r²SCAN+rVV10 gives Ba<sub>2</sub>CdPuS<sub>5</sub> [Cmc2<sub>1</sub>] a distance between the nearest cadmium and sulfur atoms of 2.44 Å, a distance between the nearest plutonium and sulfur atoms of 2.62 Å and a distance between the nearest barium and sulfur atoms of 3.08 Å.

DFT (r2SCAN) gives Cr<sub>5</sub>B<sub>2</sub> [Pmmn] a formation enthalpy of -0.21 eV/atom.

r²SCAN + spin-orbit coupling gives holes in NbSiSb [P4/nmm] (remark: The undoped crystal's own electrons and holes change the coefficient by 10 μV/K or more up to 10²¹ per cm³ at 300 K, up to 10²¹ at 600 K and up to 10²¹ at 900 K, and the second set's often at heavier doping and lower temperature too. Those values, of which some even have their sign reversed, hang on the overlap, and on giving electrons and holes the same relaxation time. HSE06 gives these bands no gap) a Seebeck coefficient S at T = 600 K and doping concentration 1e+18 cm⁻³ of -9 μV K⁻¹, a Seebeck coefficient S at T = 600 K and doping concentration 1e+19 cm⁻³ of -9 μV K⁻¹, a Seebeck coefficient S at T = 600 K and doping concentration 1e+20 cm⁻³ of -8 μV K⁻¹ and a Seebeck coefficient S at T = 600 K and doping concentration 1e+21 cm⁻³ of 3 μV K⁻¹.

r²SCAN+U+rVV10 gives RbVCl<sub>3</sub> [P6<sub>3</sub>/mmc] a shear modulus G of 6.4 GPa, a Young's modulus E of 17.6 GPa, a Poisson ratio of 0.37, a theoretical density of 3.20 g/cm^3, a modulus of hydrostatic compression of 23.1 GPa and an elastic anisotropy index Aᵁ of 17.

r²SCAN with HSE06 band edges predicts that interstitial N in BeCN2 [I-4m2] (in equilibrium with the phases into which the crystal would decompose) has a formation energy (charge +1, Fermi level at VBM) of 4.14 eV, a formation energy (charge 0, Fermi level at VBM) of 5.21 eV, a formation energy (charge -1, Fermi level at VBM) of 7.09 eV, a formation energy (charge -2, Fermi level at VBM) of 9.41 eV and a formation energy (charge -3, Fermi level at VBM) of 13.77 eV.

PET-OMat-S (machine-learned potential) gives Pt<sub>10</sub>In<sub>5</sub>Ga [P2/m] an incompressibility of 164 GPa.

DFT (r2SCAN) gives LiSbTe3O12 [P2] a m<sub>h</sub>* (∥ b) of 1.6 m₀, a hole effective mass along a direction 10° from [10−1] of 4.5 m₀ and a hole effective mass along a direction 6° from [101] of 15 m₀.

DFT (r2SCAN) gives NaSr3PtO6 [R-3c] a bandgap calculated with spin–orbit coupling (SOC) of 0.00 eV.

rev-vdW-DF2 predicts that W incorporated on the Hf sublattice (W<sub>Hf</sub>) in AlB2-type HfB<sub>2</sub> (site fraction 1/8) (remark: doubtful: it includes the strain energy of another functional's geometry) has a substitution energy E<sub>sub</sub> of 2.76 eV.

HSE06 + spin-orbit coupling predicts that L21 Ru<sub>2</sub>NbAl has an electron density-of-states effective mass of 0.39 m₀, an effective density of states at the conduction band edge at 300 K of 6.2e+18 cm^-3, a m<sub>h</sub>* of 0.37 m₀, a valence-band density-of-states effective mass of 0.51 m₀ and an effective density of states at the valence band edge at 300 K of 9.1e+18 cm^-3.

DFT (r2SCAN) gives SrRh<sub>2</sub>Al<sub>5</sub> [Immm] an interband imaginary permittivity ε″ at 3 eV of 8.6 and an interband imaginary permittivity ε″ at 5 eV of 6.6.

SevenNet-l3i5+D3(BJ) (machine-learned potential) gives BiSbAlS<sub>4</sub>Cl [Cm] a volume per atom of 21.4 Å^3/atom.

GFN1-xTB (tight binding) predicts that HgAg<sub>2</sub>I<sub>4</sub> [I-42m] has a calculated electronic band gap of 3.27 eV. When HgAg2I4 (I-4) is measured, the band gap is 2.45 eV (nanostructure, diffuse reflectance).

DFT (r2SCAN) predicts that Fe<sub>8</sub>Co<sub>2</sub>Si [C2/m] has a principal component of the electric field gradient at the cobalt site of -2.03 ×10²¹ V/m², a quadrupole asymmetry parameter for cobalt of 0.89, an unsigned quadrupole coupling constant (QCC) of Co of 20.7 MHz, a frequency of the uppermost Co NQR line of 4.05 MHz, a principal component of the electric field gradient at the silicon site of 1.76 ×10²¹ V/m² and a quadrupole asymmetry parameter for silicon of 0.49.

HSE06 + spin-orbit coupling predicts that holes in KOH [P21/c] has a Seebeck coefficient S at T = 600 K and doping concentration 1e+18 cm⁻³ of 735 μV K⁻¹, a Seebeck coefficient S at T = 600 K and doping concentration 1e+19 cm⁻³ of 537 μV K⁻¹, a Seebeck coefficient S at T = 600 K and doping concentration 1e+20 cm⁻³ of 338 μV K⁻¹ and a Seebeck coefficient S at T = 600 K and doping concentration 1e+21 cm⁻³ of 143 μV K⁻¹.

DFT (r2SCAN) gives AgTaO<sub>3</sub> [C2/m] (ε<sub>biax</sub> = +1.6% in the (010) plane) (remark: without LO-TO splitting) an ω<sub>max</sub>(Γ) of 915 cm^-1.

r²SCAN+rVV10 with HSE06 band edges gives a Se-on-Si antisite (Se<sub>Si</sub>) in SiSe<sub>2</sub> [I-42d] a transition level ε(2+/+) measured from the VBM of 0.27 eV, a transition level ε(2+/+) measured down from the CBM of 3.00 eV, a transition level ε(+/0) measured from the VBM of 0.58 eV, a transition level ε(+/0) measured down from the CBM of 2.70 eV, a transition level ε(0/−) measured from the VBM of 1.80 eV and a transition level ε(0/−) measured down from the CBM of 1.47 eV.

PET-MAD-S 1.6+D3(BJ) (machine-learned potential) gives CsGeSe<sub>3</sub> [P-1] a softest optical mode frequency at q = 0 (negative if unstable) of 38.58 cm^-1.

r²SCAN+rVV10 predicts that NaPuCl<sub>6</sub> [Fm-3m] has an electron density-of-states effective mass of 18 m₀, an effective density of states at the conduction band edge at 300 K of 1.8e+21 cm^-3, an energy separation to the next conduction band of the same spin of 0.26 eV, a m<sub>h</sub>* of 12 m₀, a valence-band density-of-states effective mass of 7.3 m₀ and an effective density of states at the valence band edge at 300 K of 5e+20 cm^-3.

r²SCAN + spin-orbit coupling predicts that La<sub>2</sub>Cr<sub>2</sub>Si<sub>2</sub>N [C2/m] has a magnetocrystalline anisotropy constant of 0.17 MJ/m³ and a MCA energy of 0.067 meV per magnetic atom.

DFT (r2SCAN) predicts that Ba<sub>3</sub>SrNb<sub>2</sub>O<sub>9</sub> [P-3m1] (+2% uniaxial deformation along [11-20]) has a calculated electronic band gap of 3.38 eV.

DFT (r2SCAN) predicts that Y<sub>2</sub>Pd<sub>4</sub>Ga<sub>5</sub> [Fmmm] has a L* of 78, a CIELAB a* of 0.00, a color parameter b* of 7 and a CIELAB chroma C* of 7.

DFT (r2SCAN) gives C15 GdFe<sub>2</sub>(111) surface (Gd termination above 3 Fe) a work function of 2.37 eV.

DFT (r2SCAN) gives Li4Al3Ge3O12Cl [P-43n] a largest thickness-shear coupling k² of 2.2 %, a maximum e<sub>31</sub>,f of 0.21 C/m2 and a highest figure of merit for piezoelectric energy harvesting of 0.89 GPa.

DFT (r2SCAN) predicts that amorphous Ge<sub>30</sub>Se<sub>70</sub> (remark: a learned potential made the glass) has a static dielectric constant ε<sub>0</sub> of 7.644.

r²SCAN+rVV10 gives C<sub>14</sub>H<sub>17</sub>BrN<sub>2</sub> [P2<sub>1</sub>] a distance between the nearest hydrogen and nitrogen atoms of 1.02 Å, a distance between the nearest carbon and hydrogen atoms of 1.08 Å, a shortest C–C bond length of 1.39 Å and a distance between the nearest hydrogen and bromine atoms of 2.26 Å.

DFT (r2SCAN) predicts that BaMg<sub>9</sub>Zn<sub>2</sub> [I4<sub>1</sub>/amd] has a density of electronic states at ε<sub>F</sub> of 0.35 per eV per atom.

DFT (r2SCAN) predicts that CuPt-type InGaP<sub>2</sub> has a temperature derivative of the valence band maximum energy at 300 K without thermal expansion of 0.13 meV/K, a fixed-lattice zero-point renormalisation of the valence band edge of 26 meV and a VBM renormalization at 300 K without thermal expansion of 54 meV.

r²SCAN+D4 gives Li<sub>6</sub>BiTe<sub>2</sub> [P-3m1] a volume per atom of 23.2 Å^3/atom.

r²SCAN with HSE06 band edges predicts that P on Si's site in ZnGa2SiAs4 [I-42m] (in the growth that favours it most) has a formation energy (charge +1, Fermi level at VBM) of 0.35 eV, a formation energy (charge 0, Fermi level at VBM) of 1.57 eV, a formation energy (charge -1, Fermi level at VBM) of 2.98 eV, a formation energy (charge -2, Fermi level at VBM) of 5.07 eV and a formation energy (charge -3, Fermi level at VBM) of 7.26 eV.

DFT (r2SCAN) predicts that Sr<sub>2</sub>PtSnO<sub>6</sub> [P2<sub>1</sub>/c] has a wavenumber ν̃ of the most intense IR line of 593 cm^-1, an intensity of the strongest infrared line of 1531 km/mol, a total integrated IR intensity of 7860 km/mol and a maximum polar-mode LO frequency ω<sub>LO</sub> of 705 cm^-1.

DFT (r2SCAN) predicts that Sc<sub>2</sub>CuAl [Amm2] has a formation enthalpy of -0.32 eV/atom.